First-principles data

r²SCAN predicts that delafossite CoCuO₂ (R-3m) has a bulk modulus of 206 GPa.
r2SCAN+U gives AlFeTeO₆ (P-31c) an electrons per atom (filled shells, Fe 3d) of 5.6, a band centre from the valence band top (filled shells, Fe 3d) of -5.98 eV, an electrons per atom (filled shells, Al 3p) of 0.6, a band centre from the valence band top (filled shells, Al 3p) of -3.96 eV, an electrons per atom (filled shells, Te 5s) of 0.7 and a band centre from the valence band top (filled shells, Te 5s) of -9.59 eV.
r2SCAN+rVV10 and r2SCAN gives InTmBa₂Se₅ (Cmc2₁) (remark: signs depend on the cell's orientation) a piezoelectric stress coefficient (e15) of 0.04 C/m², a piezoelectric stress coefficient (e24) of 0.12 C/m², a piezoelectric stress coefficient (e31) of 0.01 C/m², a piezoelectric stress coefficient (e32) of 0.26 C/m² and a piezoelectric stress coefficient (e33) of 0.09 C/m².
r2SCAN+rVV10 gives CdErTlCl₆ (P-31c) a hole mass (in the ab plane) of 1.9 m_e and a hole mass (along c) of 0.86 m_e.
r²SCAN predicts that YCe₂Li₃Se₆ (C2/m) has a calculated least direct gap of 0.88 eV.
r²SCAN gives ZrCu₂TeSeS (C2/m) a mean on site force constant (Cu) of 72 N/m, a mean on site force constant (Zr) of 185 N/m, a mean on site force constant (Te) of 120 N/m, a mean on site force constant (Se) of 119 N/m and a mean on site force constant (S) of 146 N/m.
r2SCAN+rVV10 predicts that a MoO₃/BiOBr heterobilayer has a binding energy of 7.98 meV/Å², a spacing of 3.02 Å and an interface dipole of -0.0662 eV.
r2SCAN+rVV10 predicts that the orthorhombic BaI₂(100)/orthorhombic TiP₂S₆(100) interface has a work of separation of 0.220 J/m², a shortest distance across of 2.90 Å and an interface dipole of -0.128 eV.
r2SCAN with HSE06 band edges predicts that a Zn interstitial (Znᵢ) in BaZn₂P₂O₈ (P2₁/c) (remark: further charges may be stable) has a zero phonon line (hole capture at charge 0) of 3.32 eV, a relaxation energy (hole capture at charge 0) of 1.58 eV, a mean phonon energy (hole capture at charge 0) of 41 meV, a lower bound on the Huang Rhys factor (hole capture at charge 0) of 38.7, a classical barrier to nonradiative capture (hole capture at charge 0) of 0.48 eV and an emission peak if radiative (hole capture at charge 0) of 1.74 eV.
HSE12s predicts that the (100) ZnMg₂O₃ surface (P4/nmm) (d_slab = 9.0 Å) has a surface electron affinity of 2.84 eV.
r2SCAN shifted to the HSE06 gap predicts that Tb3CrSe6 (Pnnm) has a refractive index at long wavelengths of 3.06, an electronic permittivity of 9.34, a refractive index at 589 nm of 3.46, a birefringence at long wavelengths of 0.082, a birefringence at 589 nm of 0.230 and an onset of direct absorption at 1 per μm of 1.42 eV.
r²SCAN predicts that Al and Ta on each other's sites in sigma-phase AlTa₂ (charge: 0) has an energy to exchange two nearby atoms of 1.35 eV.
vdW-DF-cx gives tsumoite (BiTe) a net magnetic moment of 0.00 μB per atom.
r²SCAN gives AlAg₄Ca₅ (P4/mmm) a mean Bader charge (Ca) of 1.32 e, a mean Bader charge (Ag) of -1.32 e and a mean Bader charge (Al) of -1.36 e.
Measurements on UK3O2F5 (I41/a) find a volume of 17.32 Å³/atom (diffraction). r²SCAN predicts that UK₃O₂F₅ (I4₁/a) has a volume of 17.1 Å³ per atom.
r2SCAN shifted to the HSE06 gap predicts that BiB₃F₁₂ (P6₃/m) has an onset of direct absorption at 1 per μm of 8.16 eV, a calculated onset above band gap of 0.21 eV, an onset of direct absorption at 10 per μm of 8.24 eV, a direct absorption at 589 nm of 0.00 per μm and an efficiency of an ideal solar cell 0.5 μm thick by direct absorption of 0.0 %.